DFT results

1. ZnAs2 [P21/c]: LAK formation energy -0.26 eV per atom [expt.: formation enthalpy -0.2543 eV/atom (emf of a molten-salt cell)]
2. (101̄0)-oriented Nb₃VS₆ surface [P6₃22, No. 182], terminated by a half layer of Nb₂S₄ over Nb₂VS₄: r2SCAN meta-GGA outer atoms move out from slab middle (S) 0.05 Å, outer atoms move out from slab middle (Nb) -0.25 Å
3. CaAg₆Ge₂ [P4/mmm, No. 123]: r2SCAN+SOC formation energy -0.16 eV per atom
4. monoclinic HfO2 [P21/c], La on Hf's site next to Lu on Hf's site: HSE06 hybrid DFT (remark: the host may rearrange around La_Hf–Lu_Hf(+2); the host may rearrange around La_Hf(+1)) binding energy (positive if they attract) (La_Hf(+1) + Lu_Hf(+1) → La_Hf–Lu_Hf(+2)) 1.18 eV
5. RbUBr6 [R-3]: r2SCAN+rVV10 electron density of states mass 9.6 m_e, effective density of conduction states at 300 K 7.4e+20 per cm³, distance to the next conduction band of its spin 0.00 eV, hole density of states mass 25 m_e, effective density of valence states at 300 K 3.2e+21 per cm³, distance to the next valence band of its spin 0.44 eV
6. Sr₂Hg₂PAs [P6̄m2, No. 187]: vdW-DF-C09 density of states within about 0.2 eV of the Fermi level 0.406 states/eV per atom
7. (001)-oriented USe₂Cl₂ surface [C2/m, No. 12]: r2SCAN+rVV10 surface energy 0.12 J/m²
8. SrSn₂As₂ [R3̄m, No. 166]: r2SCAN + SOC (remark: The undoped crystal's own electrons and holes change the coefficient by 10 μV/K or more up to 10¹⁹ per cm³ at 300 K, up to 10²⁰ at 600 K and up to 10²⁰ at 900 K, and the second set's often at heavier doping and lower temperature too. Those values, of which some even have their sign reversed, hang on the gap, and on giving electrons and holes the same relaxation time. r2SCAN usually makes a gap too narrow. HSE06 gives these bands a gap of 0.03 eV) undoped Seebeck coefficient (300 K) -105 μV/K, undoped Seebeck coefficient (600 K) -88 μV/K, undoped Seebeck coefficient (900 K) -71 μV/K
9. ordered Mg₀.₂₅Zn₀.₇₅Se [I4̄2m, No. 121], hole carriers: r2SCAN + SOC Seebeck coefficient at 300 K (doping 1e+18 per cm³) 524 μV/K, Seebeck coefficient at 300 K (doping 1e+19 per cm³) 328 μV/K, Seebeck coefficient at 300 K (doping 1e+20 per cm³) 150 μV/K, Seebeck coefficient at 300 K (doping 1e+21 per cm³) 51 μV/K
10. Na3Li3Fe2F12 [Ia-3d]: r2SCAN+U bulk modulus 48 GPa
11. Rh₅Zn₄Ga [P4/mmm, No. 123]: r2SCAN meta-GGA plasma energy 6.3 eV, root mean square Fermi speed 0.73 ×10⁶ m/s, coupling weighted logarithmic mean phonon energy 15 meV, coupling weighted root mean square phonon energy 17 meV, lambda times mean square phonon energy 48 meV², phonon energy below which half of lambda lies 15 meV
12. CaGeTe₂ [P4/mmm, No. 123]: HSE06 hybrid DFT computed least direct gap 1.04 eV, computed band gap with spin-orbit coupling 0.91 eV, computed least direct gap with spin-orbit coupling 0.91 eV